Simulation summary

Calculations on an ultrathin sheet of PtSSe (P21/m, monoclinic) (1 monolayer) with PBE+D3(BJ) yield a cleavage energy Ecl of 0.6 J m⁻². Calculations on NiTiO5P (C2/c, monoclinic) with r2SCAN+U yield a site magnetic moment (max.) of 1.72 μ_B, a magnetization of 0.39 T and a FM stabilisation energy against the most favourable competing order of 1 meV per magnetic atom. Calculations on ScLaO3 (P-6m2, hexagonal) with DFT (PBEsol) (remark: without LO-TO splitting) yield a highest optical phonon frequency at Γ of 649 cm-1. With DFT (PBEsol), we obtain for Ba2ZrS4 (I4/mmm) (-1% biaxial strain in the (001) plane) a lowest ω_opt(Γ) (< 0 if imaginary) of -46.08 cm-1. With HSE (33% exact exchange) defect energies in mass action, we obtain for GaAs doped to 10^20.55 cm⁻³ with zinc and grown at 900 °C with the anion chemical potential a fraction 0.7 of the way from the anion-poor to the anion-rich limit a log10 of the p-type carrier density in 1/cm³ of 20.43, a log₁₀ of the solubility C_sol in cm⁻³ of 20.22 and a thermodynamic supersaturation of 0.142 eV. Calculations on anti-Ruddlesden-Popper Ba4Sb2O with r2SCAN+rVV10 yield an enthalpy of formation of -1.8 eV atom⁻¹. With r2SCAN meta-GGA, we obtain for Al8Fe4Zr (I4/mmm, tetragonal) a site magnetic moment (max.) of 1.90 μ_B, a magnetization of 0.41 T, an absolute DOS spin polarization at EF of 8 % and a FM stabilisation energy against the most favourable competing order of 13 meV per magnetic atom. With GW (G0W0 from PBE), we obtain for calcite-type InBO3 (R-3c, rhombohedral) a computed Eg^dir of 5.332 eV. Calculations on osbornite (TiN) (-1.2% [110] uniaxial strain) with MEAM (force field) yield a lowest ω_opt(Γ) (< 0 if imaginary) of 535.4 cm-1. With PET-OMat-S (machine-learned potential), we obtain for cuprite (Cu2O) (+0.5% [001] uniaxial strain) (remark: without LO-TO splitting) a highest optical phonon frequency at Γ of 620 cm-1. As measured, unstrained Cu2O (cuprite, Pn-3m) has a highest zone-centre phonon of 605 cm⁻¹ (single crystal, infrared reflectance with Kramers-Kronig transformation). With r2SCAN, of the electrons alone, at long wavelengths, we obtain for alpha-NaFeO2-type HfSrN2 (R-3m, rhombohedral) a linear birefringence of 0.149 and a n of 2.935. With r2SCAN+rVV10, we obtain for Th2PdTe6 (C2/m, monoclinic) an ωp,max of 4.16 eV and a plasma frequency ratio (largest/intermediate) of 4.3. Calculations on PbNa2O3 (C2/m, monoclinic) with r2SCAN meta-GGA yield a ρ of 6.41 g/cm3 and a cohesive energy of 3.74 eV atom⁻¹. Calculations on Al6WTa (P4/mmm, tetragonal) (wavelength: 633, thickness: 10) with r2SCAN, for the best-conducting or the mean polarisation yield a lowest plasmon energy for the most conductive or the average polarisation of 18.83 eV. With LAK, we obtain for fluorite-type SrCl2 (Fm-3m, cubic) ((001) biaxial strain, ε = +1%) an E_strained − E_unstrained of 1.163 meV per atom and an average in-plane stress (tensile positive) of 0.847 GPa. With r2SCAN+rVV10, we obtain for LaCsTe2 (R-3m, rhombohedral) a ρ of 5.10 g/cm3, an E_hull (compound itself excluded from the hull) of -111 meV per atom and a cohesive energy of 4.26 eV atom⁻¹. With HSE06 hybrid DFT, we obtain for α-B2O3 (P3121) a computed smallest valence-to-conduction band separation at the same k-point of 8.71 eV. With a learned potential, quasi-harmonic to first order, on a structure that the potential relaxed and DFT didn't, we obtain for Ti6AuZn (Fm-3m) a linear thermal expansion coefficient αc at room temperature calculated with a machine learning interatomic potential of 9.3 10⁻⁶/K. With PW91, we obtain for YGaN2 (P-4m2) (+0.75% biaxial strain in the (110) plane) a CBM effective mass of 0.22 m0. Calculations on ordered In0.6Ga0.4P0.6As0.4 (Imm2, orthorhombic) ((010) biaxial strain, ε = -0.75%) with DFT-LDA yield a hole effective mass (harmonic mean over directions) of 0.087 m0, an E_strained − E_unstrained of 1.205 meV per atom and an average in-plane stress (tensile positive) of -1.097 GPa. Calculations on Ni4TiAs2 (P42/mnm, tetragonal) (double counting: fixed, kelvin: 600) with PBEsol+DMFT at 600 K with a fixed double counting yield a DMFT magnetic-ion character of the band-edge states (lesser of the two edge values, 0 if there is no gap or a broad band defines it) of 0.0 %. Calculations on half-Heusler NiLuSb (F-43m, cubic) with r2SCAN meta-GGA yield a lowest ω_opt(Γ) (< 0 if imaginary) of 161.7 cm-1. Calculations on CsCu3Te2 (C2/m) with r2SCAN+rVV10 yield a net magnetic moment μ of 0.0 μB/atom. With r2SCAN+rVV10, we obtain for Mg2BaLi2Si2 (R-3m, rhombohedral) a volume of 22 Å^3/atom. Measurements on it find a volume of 22.52 Å³/atom (293 K, diffraction). Calculations on PdCo7N2 (P4/mmm, tetragonal) with r2SCAN meta-GGA yield a site magnetic moment (max.) of 2.09 μ_B, a magnetization of 1.37 T, an absolute DOS spin polarization at EF of 69 % and a FM stabilisation energy against the most favourable competing order of 90 meV per magnetic atom. With r2SCAN meta-GGA, we obtain for HgSrS2 (R-3m, rhombohedral) a ρ of 4.32 g/cm3, an E_hull (compound itself excluded from the hull) of 67 meV per atom and a cohesive energy of 3.34 eV atom⁻¹. Calculations on BiCaBa3I5 (Cmmm, orthorhombic) with HSE06 hybrid DFT yield a computed smallest valence-to-conduction band separation at the same k-point of 1.41 eV. With r2SCAN+U, we obtain for Y2Mn2O7 (Fd-3m) a site magnetic moment (max.) of 2.71 μ_B and a magnetization of 0.57 T. In experiments on Y2Mn2O7 (Fd-3m), the saturation moment per atom is 0.4818 μB (powder, 5 K, magnetization versus field). Calculations on AlAg (P-6m2, hexagonal) with optB88-vdW (remark: without LO-TO splitting) yield a highest optical phonon frequency at Γ of 234 cm-1. With r2SCAN meta-GGA, we obtain for BiSnMn2Ba (P4/nmm, tetragonal) a site magnetic moment (max.) of 4.26 μ_B, a magnetization of 0.00 T, an absolute DOS spin polarization at EF of 0.0 % and a FM stabilisation energy against the most favourable competing order of -107.2 meV per magnetic atom. With LDA against the same mixture, we obtain for NdNiAs (P63/mmc) (compare: mixture) a formation energy with respect to competing phases (LDA) of -64 meV per atom. Calculations on Cr2SbAsO6 (R3, rhombohedral) (transition: Curie) with r2SCAN+rVV10 fit to orders yield a paramagnetic Curie temperature θp by total-energy mapping of magnetic orders of -457 K and a magnon band width W_mag (fit to spin configurations) of 72 meV.